crystal	symmetry	case	method	remark	result	measured
Pd₄ZrHf₂Sb₄	I4̄2m	-	r²SCAN with spin–orbit coupling	The undoped crystal's own electrons and holes change the coefficient by 10 μV/K or more up to 10¹⁹ per cm³ at 900 K, and the second set's often at heavier doping and lower temperature too. Those values hang on the gap, and on giving electrons and holes the same relaxation time. HSE06 gives these bands a gap of 0.93 eV	intrinsic S at T = 600 K (DOS scattering model) 2 μV K⁻¹; intrinsic S at T = 900 K (DOS scattering model) -15 μV K⁻¹	-
L12 GaFe₃	Pm3̄m	-	optB86b-vdW	-	mean atomic volume 11.9 Å³ per atom	volume = 12.45 Å³/atom (diffraction)
Zn₅Ag₄Mg	P4/mmm	-	r2SCAN	-	Ag 4d electron count per atom (filled states) 9.9; centroid of the occupied Ag 4d PDOS (E_F = 0) -5.44 eV; Zn 3d electron count per atom (filled states) 10; centroid of the occupied Zn 3d PDOS (E_F = 0) -7.85 eV	-
Bi₂ScLi₃	P3̄m1	on the lattice of Li3TbBi2	r2SCAN	-	lowest q = 0 optical phonon frequency ν_opt (minus sign if imaginary) 64.34 cm-1	-
HfSnO4	I41/a	-	HSE06	-	computed electronic band gap 4.96 eV	-
HfRb₂FBr₅	I4mm	-	MS1	-	formation enthalpy -2.07 eV atom⁻¹	-
C₁₂H₁₄CoN₄O₄S₂	P1̄	-	r²SCAN+rVV10	-	m(Co) 2.55 μB	-
Sr6Au2Zn	Fmmm	-	r²SCAN+rVV10	-	average QTAIM atomic volume of Sr 29.8 Å³; average QTAIM atomic volume of Au 47.4 Å³; average QTAIM atomic volume of Zn 46.7 Å³	-